First-principles data

Formula & Space group & measured & Functional & Remark & Result \\
\hline
ZnHg2S3 & No. 156 & - & HSE06 & - & high-frequency relative permittivity 6.92; refr. index 2.63; optical anisotropy Δn 0.051; reflectance R (hν < E_g) 0.202; electronic contribution to the polarizability 22.6 Å³ per formula unit \\
CrMn3La3SrO12 & No. 146 & - & HSE06 & - & high-frequency relative permittivity 9.24; refr. index 3.04; optical anisotropy Δn 0.401; reflectance R (hν < E_g) 0.255; electronic contribution to the polarizability 41.1 Å³ per formula unit \\
V2FeO5 & No. 63 & - & r2SCAN+U and PBEsol+U & has imaginary modes & high-frequency relative permittivity 12.4; refr. index 3.52; optical anisotropy Δn 1.175; reflectance R (hν < E_g) 0.310; electronic contribution to the polarizability 16.9 Å³ per formula unit; highest polar LO phonon frequency 718 1/cm \\
Ba3NiTa2O9 (barium nickel tantalate) & No. 164 & - & r2SCAN+U and HSE06 & - & high-frequency relative permittivity 4.34; ionic contribution to the dielectric constant 21.4; refr. index 2.08; optical anisotropy Δn 0.015; reflectance R (hν < E_g) 0.123; electronic contribution to the polarizability 25.6 Å³ per formula unit \\
AlBiTeO6 & No. 163 & - & HSE06 & - & high-frequency relative permittivity 4.24; refr. index 2.06; optical anisotropy Δn 0.027; reflectance R (hν < E_g) 0.120; electronic contribution to the polarizability 13.9 Å³ per formula unit \\
VSrBaS4 & No. 11 & - & HSE06 & - & high-frequency relative permittivity 5.19; refr. index 2.28; optical anisotropy Δn 0.191; reflectance R (hν < E_g) 0.152; electronic contribution to the polarizability 25.2 Å³ per formula unit \\
Al2Cu2TeS3 & No. 5 & - & r2SCAN & - & high-frequency relative permittivity 6.75; ionic contribution to the dielectric constant 2.04; refr. index 2.60; optical anisotropy Δn 0.014; reflectance R (hν < E_g) 0.197; electronic contribution to the polarizability 25.5 Å³ per formula unit \\
AlCl3 (aluminum chloride) & No. 12 & refractive index = 1.56 (at 589 nm) & r2SCAN and r2SCAN+rVV10 & - & high-frequency relative permittivity 2.98; ionic contribution to the dielectric constant 2.44; refr. index 1.73; optical anisotropy Δn 0.097; reflectance R (hν < E_g) 0.071; electronic contribution to the polarizability 8.39 Å³ per formula unit \\
BaMn2P4O14 & No. 2 & - & HSE06 & - & high-frequency relative permittivity 2.91; refr. index 1.70; optical anisotropy Δn 0.143; reflectance R (hν < E_g) 0.068; electronic contribution to the polarizability 26.2 Å³ per formula unit \\
RhZrSb & No. 216 & - & r2SCAN & - & high-frequency relative permittivity 15.1; ionic contribution to the dielectric constant 6.59; refr. index 3.88; optical anisotropy Δn 0.000; reflectance R (hν < E_g) 0.349; electronic contribution to the polarizability 12.3 Å³ per formula unit \\
BeCdTe2 & No. 115 & - & r2SCAN and r2SCAN+rVV10 & - & high-frequency relative permittivity 7.31; ionic contribution to the dielectric constant 2.59; refr. index 2.70; optical anisotropy Δn 0.066; reflectance R (hν < E_g) 0.212; electronic contribution to the polarizability 18.2 Å³ per formula unit \\
Sn2Mg6Si & No. 71 & - & HSE06 & - & high-frequency relative permittivity 14.9; refr. index 3.85; optical anisotropy Δn 0.022; reflectance R (hν < E_g) 0.346; electronic contribution to the polarizability 42.7 Å³ per formula unit \\
Ag2CdSiSeS3 & Cm & - & HSE06 & - & high-frequency relative permittivity 5.71; refr. index 2.39; optical anisotropy Δn 0.055; reflectance R (hν < E_g) 0.168; electronic contribution to the polarizability 26.9 Å³ per formula unit \\
Na2MnSiO4 (sodium manganese silicate) & No. 7 & - & r2SCAN+U and HSE06 & - & high-frequency relative permittivity 2.57; ionic contribution to the dielectric constant 3.06; refr. index 1.60; optical anisotropy Δn 0.021; reflectance R (hν < E_g) 0.054; electronic contribution to the polarizability 8.59 Å³ per formula unit \\
LaInP2O8 & No. 147 & - & HSE06 & - & high-frequency relative permittivity 3.01; refr. index 1.74; optical anisotropy Δn 0.021; reflectance R (hν < E_g) 0.072; electronic contribution to the polarizability 15.0 Å³ per formula unit \\
SrGe(PO4)2 & C2/c & - & r2SCAN & - & high-frequency relative permittivity 2.79; ionic contribution to the dielectric constant 5.26; refr. index 1.67; optical anisotropy Δn 0.022; reflectance R (hν < E_g) 0.063; electronic contribution to the polarizability 13.1 Å³ per formula unit \\
C4H20MnN2O10S2 & No. 2 & - & r2SCAN+U+rVV10 and HSE06 & - & high-frequency relative permittivity 2.49; ionic contribution to the dielectric constant 2.87; refr. index 1.58; optical anisotropy Δn 0.052; reflectance R (hν < E_g) 0.050; electronic contribution to the polarizability 25.9 Å³ per formula unit \\
Ba4ZrTi3O12 & R-3m & - & r2SCAN & has imaginary modes & high-frequency relative permittivity 4.75; refr. index 2.18; optical anisotropy Δn 0.082; reflectance R (hν < E_g) 0.138; electronic contribution to the polarizability 37.5 Å³ per formula unit; highest polar LO phonon frequency 785 1/cm \\
Sn2CdBeP4 & No. 82 & - & HSE06 & - & high-frequency relative permittivity 9.65; refr. index 3.11; optical anisotropy Δn 0.016; reflectance R (hν < E_g) 0.263; electronic contribution to the polarizability 32.0 Å³ per formula unit \\
Ba2Cu3F12 & P-1 & - & PBEsol+U & - & high-frequency relative permittivity 3.70; ionic contribution to the dielectric constant 6.46; refr. index 1.92; optical anisotropy Δn 0.092; reflectance R (hν < E_g) 0.100; electronic contribution to the polarizability 25.3 Å³ per formula unit \\
Sr5As3H & No. 193 & - & HSE06 & - & high-frequency relative permittivity 7.66; refr. index 2.77; optical anisotropy Δn 0.099; reflectance R (hν < E_g) 0.220; electronic contribution to the polarizability 40.1 Å³ per formula unit \\
SrTiO3 (strontium titanate) & No. 99 & SrTiO3 (cubic perovskite, Pm-3m): electronic permittivity = 5.1 (single crystal, ellipsometry), refractive index = 2.38 (at 633 nm, 298 K); SrTiO3 (phase not stated): size of the birefringence = 0.0024 (single crystal, fully 18O-substituted, approximate low-temperature maximum, under 1.40 kV/cm along [110], rotating analyzer) & HSE06 & - & high-frequency relative permittivity 5.00; refr. index 2.24; optical anisotropy Δn 0.024; reflectance R (hν < E_g) 0.146; electronic contribution to the polarizability 8.15 Å³ per formula unit \\
RhBiSr3O6 & No. 167 & - & HSE06 & - & high-frequency relative permittivity 4.80; refr. index 2.19; optical anisotropy Δn 0.367; reflectance R (hν < E_g) 0.139; electronic contribution to the polarizability 21.5 Å³ per formula unit \\
PbAl12O19 (lead hexaaluminate) & No. 194 & - & HSE06 & - & high-frequency relative permittivity 3.36; refr. index 1.83; optical anisotropy Δn 0.022; reflectance R (hν < E_g) 0.086; electronic contribution to the polarizability 31.1 Å³ per formula unit \\
Sr2Ge3O8 & No. 12 & - & r2SCAN0 & - & high-frequency relative permittivity 3.14; wavenumber of the lowest optical phonon at the Γ point 78 1/cm; highest zone-centre phonon wavenumber with the longitudinal-optical (LO) correction 775 1/cm \\
C14H10MnN6Ni & C2/m & - & r2SCAN+rVV10 and HSE06 & has imaginary modes & high-frequency relative permittivity 2.72; ionic contribution to the dielectric constant 0.90; refr. index 1.65; optical anisotropy Δn 0.131; reflectance R (hν < E_g) 0.060; electronic contribution to the polarizability 32.3 Å³ per formula unit \\
Cu2BaS2 & No. 62 & - & r2SCAN & - & high-frequency relative permittivity 7.94; ionic contribution to the dielectric constant 8.41; refr. index 2.82; optical anisotropy Δn 0.200; reflectance R (hν < E_g) 0.227; electronic contribution to the polarizability 16.1 Å³ per formula unit \\
CaS3O10 & No. 14 & - & r2SCAN & - & high-frequency relative permittivity 2.38; ionic contribution to the dielectric constant 3.26; refr. index 1.54; optical anisotropy Δn 0.019; reflectance R (hν < E_g) 0.046; electronic contribution to the polarizability 14.5 Å³ per formula unit \\
C5H4O4 & No. 63 & - & HSE06 & - & high-frequency relative permittivity 2.40; refr. index 1.55; optical anisotropy Δn 0.203; reflectance R (hν < E_g) 0.047; electronic contribution to the polarizability 9.68 Å³ per formula unit \\
LaTeF & P63/mmc & - & r2SCAN & - & high-frequency relative permittivity 7.09; ionic contribution to the dielectric constant 12.0; refr. index 2.66; optical anisotropy Δn 0.139; reflectance R (hν < E_g) 0.206; electronic contribution to the polarizability 11.7 Å³ per formula unit \\
TiBaTeO6 & No. 149 & - & HSE06 & - & high-frequency relative permittivity 3.50; refr. index 1.87; optical anisotropy Δn 0.223; reflectance R (hν < E_g) 0.092; electronic contribution to the polarizability 14.8 Å³ per formula unit \\
yavapaiite-type BaGe(PO4)2 & C2/m & - & HSE06 & - & high-frequency relative permittivity 2.74; refr. index 1.66; optical anisotropy Δn 0.031; reflectance R (hν < E_g) 0.061; electronic contribution to the polarizability 13.7 Å³ per formula unit \\